Task: estimate the PBEsol+DMFT result for CoZn2 (P-3m1).
Answer: electronic specific heat coefficient Cel/T 23.094 mJ/(mol K²)

Task: estimate the PBEsol+DMFT result for TaRh2 (Immm).
Answer: electronic specific heat coefficient Cel/T 7.530 mJ/(mol K²)

Task: estimate the r²SCAN+rVV10 result for Tl2AgCuSe4 (I-4).
Answer: E_hull 20 meV atom⁻¹, cohesive energy (E_coh) 3.10 eV per atom, Fermi-level density of states 0.015 per eV per atom, bare Sommerfeld coefficient 0.24 mJ/(mol K²), mass density 6.91 g cm⁻³ and formation energy per atom including spin-orbit coupling -0.240 eV per atom

Task: estimate the r²SCAN+U result for MgCrF4 (C2/c).
Answer: phonon entropy at 50 K 8.4 J/(mol K), phonon entropy at 100 K 32.4 J/(mol K), phonon entropy at 200 K 87.0 J/(mol K), phonon entropy at 298 K 132.6 J/(mol K), phonon entropy at 600 K 226.8 J/(mol K) and phonon entropy at 1000 K 300.6 J/(mol K)

Q: What does DFT (r2SCAN) give for Pd2InSn2 (Pmmn)?
A: The E_hull is 62 meV atom⁻¹, the cohesive energy (E_coh) is 3.83 eV per atom, the Fermi-level density of states is 0.31 per eV per atom, the bare Sommerfeld coefficient is 3.60 mJ/(mol K²), the mass density is 9.10 g cm⁻³ and the formation energy per atom including spin-orbit coupling is -0.397 eV per atom.

Q: What does r²SCAN, harmonic, at constant volume give for ScVCoB6 (Pbam)?
A: The constant-volume heat capacity at 298 K (r2SCAN, harmonic approximation) is 137.7 J/(mol K).

Q: What does DFT (r2SCAN) give for Y3Fe4Al2 (P-1)?
A: The E_hull is 54 meV atom⁻¹, the cohesive energy (E_coh) is 4.41 eV per atom, the Fermi-level density of states is 0.68 per eV per atom, the bare Sommerfeld coefficient is 14.31 mJ/(mol K²) and the mass density is 5.60 g cm⁻³.

Task: estimate the DFT-PBEsol result for Mg3N2 (P63/mmc).
Answer: third-law entropy at 298.15 K 82.10 J/(mol K)
Measurements on Mg3N2 (Ia-3) find a standard entropy of 87.86 J/(mol K) (298 K).

Q: What does DFT (r2SCAN) give for Sr4Au3Ge (Pmm2)?
A: The E_hull is 52 meV atom⁻¹, the cohesive energy (E_coh) is 3.41 eV per atom, the Fermi-level density of states is 0.71 per eV per atom, the bare Sommerfeld coefficient is 13.36 mJ/(mol K²), the mass density is 7.14 g cm⁻³ and the formation energy per atom including spin-orbit coupling is -0.744 eV per atom.

Task: estimate the DFT (r2SCAN) result for W3Ru3Ir2 (Pmmm).
Answer: E_hull 81 meV atom⁻¹, cohesive energy (E_coh) 7.27 eV per atom, Fermi-level density of states 0.64 per eV per atom, bare Sommerfeld coefficient 12.08 mJ/(mol K²), mass density 17.73 g cm⁻³ and formation energy per atom including spin-orbit coupling -0.137 eV per atom

Q: What does r²SCAN+U give for CoCrGeO6 (P42nm)?
A: The E_hull is 98 meV atom⁻¹, the Fermi-level density of states is 0.09 per eV per atom, the bare Sommerfeld coefficient is 1.89 mJ/(mol K²) and the mass density is 5.66 g cm⁻³.

Task: estimate the DFT (r2SCAN) result for Ni2TiSn (Cmcm).
Answer: E_hull 114 meV atom⁻¹, cohesive energy (E_coh) 4.68 eV per atom, Fermi-level density of states 0.52 per eV per atom, bare Sommerfeld coefficient 4.92 mJ/(mol K²), mass density 8.24 g cm⁻³ and formation energy per atom including spin-orbit coupling -0.369 eV per atom
Measurements on Ni2TiSn (Fm-3m) find a formation enthalpy of -187 kJ/mol, or -0.485 eV/atom (298 K, direct reaction calorimetry). Measurements on Ni2TiSn (AlCu2Mn type, Fm-3m) find a density of 8.35 g/cm³ (powder, X-ray density). Measurements on Ni2TiSn (Heusler, Fm-3m) find a Sommerfeld coefficient of 6.88 mJ/(mol K²).

Task: estimate the DFT (r2SCAN) result for Ba2Sr3Si4 (P21/c).
Answer: E_hull 27 meV atom⁻¹, cohesive energy (E_coh) 3.62 eV per atom, Fermi-level density of states 0.49 per eV per atom, bare Sommerfeld coefficient 10.53 mJ/(mol K²) and mass density 3.68 g cm⁻³

Task: estimate the r²SCAN+rVV10 result for amorphous (SnO2)0.52(ZnO)0.35(WO3)0.13 (remark: a learned potential made the glass).
Answer: phonon entropy Sph (T = 300 K) 2.51 k_B per atom and zero-point energy per atom 67.1 meV atom⁻¹

Q: What does r²SCAN+rVV10, harmonic, at constant volume give for ordered Cs0.5Li0.5LaS2 (Cmcm) (element: Li)?
A: The constant-volume heat capacity at 298 K (r2SCAN, harmonic approximation) is 92.0 J/(mol K).

Q: What does DFT (r2SCAN) give for Y3AlN (Pm-3m)?
A: The minimum optical phonon frequency ω_min at the Γ point (imaginary modes negative) is 142.8 cm^-1, the coefficient of linear expansion at 300 K averaged over the three principal axes is 8.029 ppm/K, the Grüneisen constant γ at 300 K is 1.294, the heat capacity at constant pressure (300 K) is 114.90 J/(mol K) and the third-law entropy at 298.15 K is 146.90 J/(mol K).